Simulation summary

- GaCrTe3 (P21/m): r2SCAN+rVV10 mean atomic volume 29.6 Å3/atom
- Rb (Im-3m): MS2 mean atomic volume 89.7 Å3/atom [experiment: volume = 88.56 Å³/atom (90 K, diffraction)]
- Br2ClCs3 (Cmcm): mBEEF mean atomic volume 48.1 Å3/atom
- SiCl4 (C2/c), at 3 GPa: r2SCAN+D3(BJ) mean atomic volume 22.8 Å3/atom